DFT results

Within DFT-PBE, KAg2PS4 (space group I-42m) is found to have a volume of 23.5 Å³/atom. As measured, it has a volume of 22.56 Å³/atom (diffraction). Within DFT-r2SCAN, Hg2Cd2Se3Te (space group Pm) (-0.75% biaxial strain in the (100) plane) is found to have a volume of 30.5 Å³/atom. Ce2AmN3 (space group Immm) was studied in DFT-r2SCAN, where its volume equals 16.1 Å³/atom. K3AuSe2 (space group R-3c) was studied in DFT-PBEsol, where its volume equals 34.1 Å³/atom. Experimentally, it has a volume of 34.49 Å³/atom (diffraction). Within rev-vdW-DF2, ZrSe3 (space group No. 11) (biaxially strained by +2% in the (001) plane) is found to have a volume of 24.6 Å³/atom. When unstrained ZrSe3 (P21/m) is measured, the volume is 23.74 Å³/atom (diffraction). Within r2SCAN+U+rVV10, KNaFe2I8 (space group No. 12) is found to have a volume of 42.3 Å³/atom. Within DFT-r2SCAN, Li4MgHf15N20 (space group P4/m) is found to have a volume of 11.1 Å³/atom. Gd3BiO7 (space group No. 63) was studied in DFT-r2SCAN, where its volume equals 14.3 Å³/atom. NaNd4N2I7 (space group No. 33) was studied in r2SCAN+rVV10, where its volume equals 32.5 Å³/atom. FeNi4Pt3 (space group C2/m) was studied in DFT-r2SCAN, where its volume equals 12.9 Å³/atom. NiCu2Al (space group No. 216) was studied in DFT-PBEsol, where its volume equals 11.6 Å³/atom. HfCoIn5 (space group P4/mmm) was studied in DFT-HSE06, where its volume equals 20.7 Å³/atom.